Simulation summary

As measured, NaFeO2 (R-3m) has a saturation moment per atom of 1.25 μB (in a saturating field, pulsed-field magnetization to 25 T). According to r2SCAN+U, NaFeO2 (space group Pna21) has a magnetic moment of 0.00 μB/atom.
At the DFT-r2SCAN level, Sr6Cr2RuO12 (space group C2/m, No. 12) shows a magnetic moment of 0.10 μB/atom.
According to DFT-PBEsol, Pd2Ni (space group I4/mmm, No. 139) (ε = +3% along [001], all other strain components zero) has a magnetic moment of 0.47 μB/atom.
According to DFT-r2SCAN, MoSn2 (space group P6222, No. 180) has a magnetic moment of 0.00 μB/atom.
At the DFT-r2SCAN level, YNb3O6 (space group P63/mcm) shows a magnetic moment of 0.00 μB/atom.
At the DFT-r2SCAN level, K2AcPuO6 (space group P21/c, No. 14) shows a magnetic moment of 0.00 μB/atom.
At the r2SCAN+U level, TlPuO4 (space group P21/c) shows a magnetic moment of 0.00 μB/atom.
According to DFT-r2SCAN, Sr2YSbO6 (space group P21/c) has a magnetic moment of 0.00 μB/atom.
At the DFT-r2SCAN level, RbThS2 (space group R-3m) shows a magnetic moment of 0.00 μB/atom.
At the r2SCAN+rVV10 level, PuBr3Cl (space group Imma) shows a magnetic moment of 0.00 μB/atom.
According to DFT-r2SCAN, hafnium oxide (space group P-31m, No. 162) has a magnetic moment of 0.00 μB/atom.
At the DFT-r2SCAN level, Al4GeO8 (space group P21/c, No. 14) shows a magnetic moment of 0.00 μB/atom.
At the r2SCAN+U level, NiAlW2O8 (space group P2, No. 3) shows a magnetic moment of 0.08 μB/atom.
At the DFT-r2SCAN level, YSc2Mg (space group Immm, No. 71) shows a magnetic moment of 0.00 μB/atom.
At the r2SCAN+U level, MgNi2O4 (space group Imma) shows a magnetic moment of 0.00 μB/atom.
At the r2SCAN+rVV10 level, KSe2 (space group Cmc21) shows a magnetic moment of 0.00 μB/atom.
According to DFT-r2SCAN, lithium oxide (space group P42/mnm, No. 136) has a magnetic moment of 0.00 μB/atom.
According to BEEF-vdW, Na2NiPbO4 (space group P2/m) has a magnetic moment of 0.25 μB/atom.
At the r2SCAN+U level, SrAmHfTiO6 (space group F-43m) shows a magnetic moment of 0.70 μB/atom.
At the DFT-HSE06 level, Mg2NiCu2Si (space group C2/m, No. 12) shows a magnetic moment of 0.00 μB/atom.
At the DFT-r2SCAN level, Ca3PtP2 (space group Pnma, No. 62) shows a magnetic moment of 0.00 μB/atom.
At the DFT-r2SCAN level, La3Tl (space group Pm-3m) shows a magnetic moment of 0.27 μB/atom.
At the DFT-r2SCAN level, Ta5Mo11 (space group P4/mmm, No. 123) shows a magnetic moment of 0.00 μB/atom.
At the r2SCAN+U level, Rb3Ce(PO4)2 (space group P-3m1, No. 164) shows a magnetic moment of 0.07 μB/atom.
According to r2SCAN+rVV10, In2Ta3Se6 (space group P-6m2, No. 187) has a magnetic moment of 0.00 μB/atom.
At the HSEsol level, Mn3Al2Si (space group Cmmm, No. 65) shows a magnetic moment of 1.50 μB/atom.
According to DFT-r2SCAN, Cs2Pd(IO3)6 (space group R-3) has a magnetic moment of 0.00 μB/atom.
At the DFT-r2SCAN level, La3Co2Zn2 (space group C2/m, No. 12) shows a magnetic moment of 0.00 μB/atom.
At the DFT-PBEsol level, CoNi2Sn4 (space group C2/m, No. 12) shows a magnetic moment of 0.00 μB/atom.
According to DFT-r2SCAN, Sc5Ga2Ge (space group I4/mcm, No. 140) has a magnetic moment of 0.10 μB/atom.
At the DFT-r2SCAN level, MgMn2Pd3 (space group P2/m, No. 10) shows a magnetic moment of 0.00 μB/atom.
At the DFT-HSE06 level, the (11-20) surface of FeCoNi2 (space group P-3m1) (6.2 Å film) shows a magnetic moment of 1.69 μB/atom.